{"formula": "tetragonal Ba2Cu2O11Tb2Ti2", "sg": "P4/mmm", "xc": "r²SCAN", "K0 [GPa]": 146}
{"formula": "MgTi5", "sg": "P-6m2", "case": "at 15 GPa", "xc": "EAM (force field)", "lowest optical phonon frequency at Γ (imaginary shown as negative) [cm^-1]": 67.01}
{"formula": "orthorhombic BaSe4Y2", "sg": "Cmcm", "xc": "r²SCAN+rVV10", "effective mass of electrons [m_0]": 0.48}
{"formula": "cubic F3NiRb", "sg": "Pm-3m", "xc": "r²SCAN+U shifted to the HSE06 gap", "E_onset (direct absorption, α = 10/μm) [eV]": 6.74, "coefficient of direct absorption for 589 nm light [per μm]": 0.00, "ideal solar cell efficiency for a 0.5 μm thick absorber with direct absorption only [%]": 0.0}
{"formula": "tetragonal MnMoNi6", "sg": "P4/mmm", "xc": "r²SCAN", "K0 [GPa]": 214}
{"formula": "tetragonal AuMoV2", "sg": "P4/nmm", "xc": "r²SCAN", "mean Bader charge on vanadium atoms [e]": 0.68, "mean Bader charge on molybdenum atoms [e]": -0.67, "mean Bader charge on gold atoms [e]": -0.68}
{"formula": "glassy Ta–Hf–Y–O (20.8 at.% Ta, 5.5 at.% Hf, 4.3 at.% Y and 69.4 at.% O)", "xc": "r²SCAN+rVV10", "remark": "a learned potential made the glass", "mass density [g/cm³]": 7.66}
{"formula": "rock-salt HLi", "xc": "PBEsol+D3(BJ)", "K0 [GPa]": 42, "observed": "bulk modulus = 32.35 GPa (from measured elastic constants)"}